Within r²SCAN+rVV10 shifted to the HSE06 gap, Rb3SBr (space group Pnma) is found to have a computed absorption onset relative to the band gap of 0.24 eV, a direct absorption edge (α = 10 μm⁻¹) of 4.11 eV, a direct absorption coefficient at 589 nm of 0.00 per μm and an ideal solar cell efficiency η (thickness L = 0.5 μm, direct absorption) of 5.2 %.
the (11-20) rhombohedral Mg4Pd3Au surface (space group R-3m) (11.2 Å film) was studied in DFT (PBEsol), where its surface formation energy equals 1.16 J/m2.
monoclinic Sr3ScInSb4 (space group C2/m) was studied in DFT (r2SCAN), where its computed bandgap energy equals 0.29 eV.
Within r²SCAN+U, the (11-4) surface of Ti3V2O9 (space group C2/c) (ending in 2 O (out of Ti2O9) over Ti2O7 (out of Ti2O9) and Ti2V4, from the bulk band edges) is found to have a surface ionisation energy of 5.59 eV.
Within DFT (r2SCAN), monoclinic Ba6AgIn2N (space group P2_1/c) is found to have an electric field gradient Vzz at Ag of 1.89 ×10²¹ V/m², an EFG asymmetry parameter η at the Ag site of 0.45, an electric field gradient Vzz at In of -3.02 ×10²¹ V/m², an EFG asymmetry parameter η at the In site of 0.92, a magnitude of the In quadrupole coupling constant of 56.3 MHz and an In NQR frequency ν_NQR (highest line) of 8.71 MHz.
Within r²SCAN+rVV10 with HSE06 band edges, Li on Ge's site in GeS (space group P21/m) (in the growth that favours it most) (remark: The perfect crystal gains by a distortion that a defect or a carrier set off in another calculation, so it is probably unstable at 0 K, and these numbers are for the undistorted form) is found to have a ΔHf (EF = E_VBM + Eg/2) of 0.40 eV.
cubic ScNi2Pb (space group Fm-3m) was studied in DFT (r2SCAN), where its lowest zone-center optical phonon frequency (negative if imaginary) equals 87.04 1/cm.
orthorhombic Ag3PS4 (silver thiophosphate) (space group Pmn2_1) was studied in r²SCAN, of the electrons alone, at long wavelengths, where its linear birefringence equals 0.053 and its n equals 2.533.
Within DFT (r2SCAN), monoclinic Ca8Ni2Zn (space group Cm) is found to have an enthalpy of formation of 0.01 eV/atom.
Within r²SCAN+U, monoclinic SrCrF4 (space group C2/c) is found to have an atomic volume of 14.7 A^3/atom. Experiment gives SrCrF4 (I4/mcm) a volume of 14.64 Å³/atom (diffraction).
Within DFT (LDA), CsAuBr2 (space group C2/m) is found to have a computed bandgap energy of 3.08 eV.
Electrons in SrY2S4 (space group Cmcm) was studied in r²SCAN + spin-orbit coupling, where its maximum S²σ/τ at 300 K equals 4.2 ×10¹⁰ W/(m K² s), its maximum S²σ/τ at 600 K equals 12 ×10¹⁰ W/(m K² s) and its maximum S²σ/τ at 900 K equals 21 ×10¹⁰ W/(m K² s).
Within DFT (r2SCAN), Au6Zn7 (space group R-3m) is found to have an ε′(633 nm) of -20 and an imaginary part of the dielectric function at 633 nm of 30.
Antisite Te on the Y sublattice in rhombohedral Y6TeO12 (space group R-3) (in the growth that favours it most) was studied in r²SCAN with HSE06 band edges (remark: further charges may be stable), where its charge-state +3 formation energy (EF at the VB maximum) equals -4.93 eV, its charge-state +2 formation energy (EF at the VB maximum) equals -3.47 eV and its charge-state +1 formation energy (EF at the VB maximum) equals -1.98 eV.
Within r²SCAN+rVV10, triclinic OsI2F6 (space group P-1) is found to have an atomic volume of 19.0 A^3/atom.
Within r²SCAN+rVV10, the 121Sb Mössbauer effect in monoclinic CsSnSbS3 (space group P2_1/m) is found to have a chemical isomer shift of antimony with respect to InSb of -4.87 mm/s, a quadrupole coupling eQV_zz at the Sb site of 12.79 mm/s, an electric field gradient Vzz at Sb of -29.2 ×10²¹ V/m² and an EFG asymmetry parameter η at the Sb site of 0.01.
ZrPt2S6 (space group C2/m) was studied in rVV10, where its enthalpy of formation equals -0.83 eV/atom.
RbLiNpBr6 (space group P-31c) was studied in r²SCAN+U, where its average Rb Bader charge equals 0.88 e, its average Li Bader charge equals 0.92 e, its average Np Bader charge equals 2.19 e and its average Br Bader charge equals -0.67 e.
Within hybrid DFT (HSE06), monoclinic Cs2K2GaI5 (space group C2) (remark: doubtful: it includes the strain energy of another functional's geometry) is found to have a mixing energy relative to K4GaI5 and Cs4GaI5 in the I4 structure of 12.45 meV per atom.
Within r²SCAN+rVV10, orthorhombic Mn2Fe2HfZrSi4 (space group C222) (+3.6% shear strain between [010] and [001]) is found to have an electronic density of states near the Fermi level (within about 0.2 eV) of 0.407 states/eV per atom, a near-EF spin polarization of 25.48 % and a largest single-site spin moment (m_max) of 2.725 μB.
Within r²SCAN+rVV10, CuAlSe2(110) [I-42d] with a La2Hf2O7(110) [Fd-3m] overlayer is found to have a W_sep of 0.877 J/m2, a shortest interatomic distance across the interface of 1.74 angstrom and an interfacial dipole of -1.55 eV.
tetragonal MnGaRhO6 (space group P4_2nm) was studied in r²SCAN+U, where its elastic constant C11 equals 279 GPa, its elastic constant C12 equals 211 GPa, its elastic constant C13 equals 157 GPa, its elastic constant C33 equals 482 GPa, its elastic constant C44 equals 126 GPa and its elastic constant C66 equals 208 GPa.
tetragonal Y2ZrIn (space group P4/mmm) was studied in DFT (r2SCAN), where its elastic constant C11 equals 96.7 GPa, its elastic constant C12 equals 29.2 GPa, its elastic constant C13 equals 54.6 GPa, its elastic constant C33 equals 79.2 GPa, its elastic constant C44 equals 59.1 GPa and its elastic constant C66 equals 32.4 GPa.
triclinic C10H16N2O7 (space group P1) was studied in r²SCAN+rVV10, where its hole effective mass along a equals 10 m_0.